DFT results

As measured, BN (F-43m) at ambient pressure has a volume of 5.91 Å³/atom (diffraction). When BN (F4̄3m, No. 216) (under 6 GPa pressure) is calculated with PET-OMAD-S (machine-learned potential), the cell volume per atom is 5.8 Å³/atom.

When InBF₄ (Pnma, No. 62) is calculated with HSE06 under pressure (with r2SCAN's cells and pressures), the HSE06 volume deformation potential of the minimum direct band gap is 1.66 eV.